Computed values

| compound | symmetry | system | lab value | method | remark | result |
|---|---|---|---|---|---|---|
| TeO2 | Ima2 | - | TeO2 (P41212): refractive index = 2.27 (at 633 nm); TeO2 (alpha, tetragonal paratellurite, P41212): electronic permittivity = 5.38 (single crystal, along c, 300 K, FT-IR reflectance); TeO2 (tellurite, Pbca): size of the birefringence = 0.35 (single crystal, at 671 nm) | r2SCAN | - | high-frequency dielectric constant 4.47; ionic dielectric constant 11.8; real part of the refractive index 2.12; Δn 0.373; R (below Eg) 0.128; electronic polarizability 6.50 Å³ per formula unit |
| FeAm2SbO7 | Imma | - | - | r2SCAN+U | - | net spin moment 1.09 μB per atom |
| Ba3CaPu2O9 | P-3m1 | - | - | r2SCAN | - | atomic volume 16.4 Å³/atom |
| Hf2N2Se | P63/mmc | Se on N's site, in the growth that favours it most | - | r2SCAN with HSE06 band edges | - | charge-state +1 formation energy (EF at the VB maximum) 1.95 eV; charge-state 0 formation energy (EF at the VB maximum) 3.40 eV |
| Mn2SiO3(OH)2·H2O | Pca2_1 | - | density = 3.2 g/cm³ (nchwaningite) | r2SCAN+U+rVV10 | - | E_above_hull 0.0 meV atom⁻¹; calculated density 3.27 g cm⁻³ |
| SrZnGaGe2 | I-4m2 | - | - | r2SCAN | - | average Bader volume per Sr atom 19.6 Å³; average Bader volume per Zn atom 17.7 Å³; average Bader volume per Ga atom 19.9 Å³; average Bader volume per Ge atom 24.5 Å³ |
| Ca2Mg3 | P4/mmm | - | - | r2SCAN | - | optical reflectivity R at 450 nm 65 %; optical reflectivity R at 550 nm 71 %; optical reflectivity R at 633 nm 75 %; optical reflectivity R at 650 nm 76 % |
| Hf3TeBr7 | Cm | - | - | r2SCAN+rVV10 | - | E_above_hull 18 meV atom⁻¹; atomization energy per atom 4.38 eV/atom; formation energy E_f calculated with spin–orbit coupling (SOC) -1.382 eV/atom |
| Ti2Co4GaGe | R-3m | - | - | r2SCAN | - | asymmetry parameter η of the Ge EFG tensor 0.00; magnitude of the Ge quadrupole coupling constant 1.65 MHz; highest zero-field quadrupole resonance frequency of the Ge nuclei 0.275 MHz |
| RbNa2AcBr6 | R3 | - | - | HSE06 | - | calculated bandgap 5.58 eV |
| SrFeF4 | C2/c | - | - | r2SCAN+U | - | site-projected magnetic moment of Fe 3.45 Bohr magnetons |
| RuIrGaGe | F-43m | - | - | r2SCAN | - | average Bader volume per Ru atom 15.3 Å³; average Bader volume per Ir atom 17.9 Å³; average Bader volume per Ga atom 10.2 Å³; average Bader volume per Ge atom 11.7 Å³ |
| Ca2CdIrO6 | R-3 | - | - | r2SCAN | - | Ir spin moment magnitude (with SOC) 1.09 Bohr magnetons; O spin moment magnitude (with SOC) 0.15 Bohr magnetons |
| ilmenite LiNbO3 | - | free carriers (electrons) | - | r2SCAN with spin–orbit coupling | - | thermoelectric power at 300 K and a carrier density of 1e+18 cm⁻³ -793 μV/K; thermoelectric power at 300 K and a carrier density of 1e+19 cm⁻³ -594 μV/K; thermoelectric power at 300 K and a carrier density of 1e+20 cm⁻³ -396 μV/K; thermoelectric power at 300 K and a carrier density of 1e+21 cm⁻³ -198 μV/K |
| ZnSc3Ru2 | P4/mmm | - | - | r2SCAN | - | calculated bandgap 0.00 eV |
| YbHgI2 | P-3m1 | - | - | r2SCAN | - | net spin moment 0.00 μB per atom |
| C8H12F6N3P | P-1 | - | - | r2SCAN+rVV10 | - | ΔEf -0.77 eV/atom |
| NaAcPb2S4 | I4/mmm | (100)-oriented surface, 14.8 Å thick film | - | HSEsol | doubtful: it includes the strain energy of another functional's geometry | E_surf 0.36 J/m^2 |
| Sc3PS2 | P-3m1 | - | - | r2SCAN | - | interband part of Im ε(ω) at a photon energy of 3 eV 5.4; interband part of Im ε(ω) at a photon energy of 5 eV 6.7 |
| wurtzite AlN | - | pair made of Zn incorporated on the Al sublattice and O incorporated on the N sublattice | - | PBE0 | - | E_bind (O_N^• + Zn_Al^× → (O_N–Zn_Al)^•, energy released on pairing) 0.39 eV; E_bind (O_N^• + Zn_Al′ → (O_N–Zn_Al)^×, energy released on pairing) 1.09 eV |
| SrY2S4 | Cmcm | free carriers (electrons) | - | HSE06 with spin–orbit coupling | - | peak relaxation-time-normalized power factor at 300 K 4.1 ×10¹⁰ W/(m K² s); peak relaxation-time-normalized power factor at 600 K 11 ×10¹⁰ W/(m K² s); peak relaxation-time-normalized power factor at 900 K 20 ×10¹⁰ W/(m K² s) |
| V11MnCN5H2 | Cm | - | - | r2SCAN | the magnetic order is undecided | maximum local magnetic moment 2.69 Bohr magnetons; saturation magnetization 0.14 T; absolute spin polarisation at the Fermi level 14 %; energy of the lowest non-ferromagnetic order relative to the ferromagnetic state 0.3 meV per magnetic atom |
| CuCd3O4 | P-4m2 | start: HSE06 | - | G₀W₀@HSE06 | - | G₀W₀(HSE06) fundamental gap 1.27 eV; G0W0/HSE06 lowest spin-allowed direct bandgap 1.83 eV; energy separation between spin-up and spin-down conduction band minima from one-shot GW on HSE06 0.00 eV; exchange splitting of the valence band maximum from G0W0 on top of HSE06 0.00 eV |
| La2PNSe4 | P21 | - | - | r2SCAN+rVV10 | - | calculated density 5.37 g cm⁻³; energy relative to the most stable decomposition products 181 meV atom⁻¹; atomization energy per atom 4.90 eV/atom |
| M-TbTaO4 | - | - | - | r2SCAN | - | mean force-constant self-term for Tb 226 N/m; mean force-constant self-term for Ta 623 N/m; mean force-constant self-term for O 235 N/m |
| Cu2GaBO4 | I-4 | - | - | PBEsol+D3(BJ) | - | density of states N(E) averaged over approximately EF ± 0.4 eV 0.659 states/eV per atom |
| gamma-Y2Si2O7 | - | neutral Y-site vacancy, Y-rich limit | - | r2SCAN | - | formation energy before geometry optimization 17.00 eV; Δμ_tot 3 Bohr magnetons |
| Ag2Cu3F8 | C2/m | - | - | r2SCAN and HSE06 | - | highest polar LO phonon frequency 528 cm^-1 |
| MgIr4B4 | P4_2/nmc | - | - | r2SCAN | - | interband part of Im ε(ω) at a photon energy of 0.5 eV 35; interband part of Im ε(ω) at a photon energy of 0.75 eV 25; interband part of Im ε(ω) at a photon energy of 1 eV 24; interband part of Im ε(ω) at a photon energy of 1.25 eV 20; interband part of Im ε(ω) at a photon energy of 1.5 eV 17; interband part of Im ε(ω) at a photon energy of 2 eV 20 |
| BiIr2Te3 | P-3m1 | (0001) surface | - | r2SCAN+rVV10 | - | E_surf 0.36 J/m^2 |
| MgCu4In | F-43m | - | - | PBEsol | - | calculated bandgap 0.00 eV |
| SrLaSi3 | Cmcm | - | - | r2SCAN | - | mean Bader charge on strontium atoms 1.25 e; mean Bader charge on lanthanum atoms 1.38 e; mean Bader charge on silicon atoms -0.88 e |